Calculated properties

Task: estimate the HSEsol+SOC result for LaZnSbN (R3m) (at the lattice parameters of LaZnAsN).
Answer: calculated VBM–CBM gap 0.00 eV

Q: What does HSE06 give for Cu on C's site in 3C-SiC (F-43m) (remark: further charges may be stable)?
A: The (2+/3+) thermodynamic transition level above the valence band edge is 1.17 eV, the (2+/3+) thermodynamic transition level below the conduction band edge is 1.06 eV, the (+/2+) thermodynamic transition level above the valence band edge is 1.38 eV, the (+/2+) thermodynamic transition level below the conduction band edge is 0.85 eV, the (0/+) thermodynamic transition level above the valence band edge is 1.79 eV and the (0/+) thermodynamic transition level below the conduction band edge is 0.44 eV.

Q: What does r2SCAN+rVV10 give for Y₆SnTe₃Se₂ (C2/m)?
A: The average Bader charge of Y is 1.67 e, the average Bader charge of Sn is -2.13 e, the average Bader charge of Te is -1.49 e and the average Bader charge of Se is -1.69 e.

Q: What does r2SCAN give for RaWN₃ (C2/m)?
A: The E_above_hull is 43 meV atom⁻¹, the cohesive energy per atom is 5.47 eV per atom, the crystallographic density Dx is 8.54 g/cm³ and the formation energy per atom including spin-orbit coupling is -0.695 eV per atom.

Q: What does r2SCAN+U give for Cs₁₁LiMn₄O₁₆ (I4̄2m)?
A: The net spin moment is 0.00 μB/atom.

Q: What does r2SCAN give for Ti₆C₃O₂ (C2/m)?
A: The shear elastic modulus is 137 GPa and the elastic modulus (E) is 337 GPa.

Q: What does RPA@PBEsol give for Mn4Fe3Pd (Fmmm) (remark: doubtful: it includes the strain energy of another functional's geometry)?
A: The ΔEf is 0.12 eV per atom.

Q: What does r2SCAN give for MgAlH5 (C2221)?
A: The shear elastic modulus is 38 GPa and the elastic modulus (E) is 91 GPa.

Task: estimate the r2SCAN result for FrSb(AsO₄)₂ (P3̄).
Answer: ΔEf -1.52 eV per atom

Q: What does r2SCAN+rVV10 give for the (011̄8) face of SnTe₄ (R3̄m)?
A: The surface energy γ is 0.32 J m⁻².

In the lab, C8H7Cl4N2O2 (P21/m) at ambient pressure shows a volume of 11.99 Å³/atom (100 K, diffraction).
Q: What does LDA give for C₈H₇Cl₄N₂O₂ (P2₁/m) (pressure: 1.5 GPa)?
A: The atomic volume is 10.1 Å³/atom.

Q: What does r2SCAN give for PbAg₂S₂ (P3̄m1) (at the lattice parameters of BaAg₂S₂)?
A: The minimum optical phonon frequency ω_min at the Γ point (imaginary modes negative) is -64.88 cm⁻¹.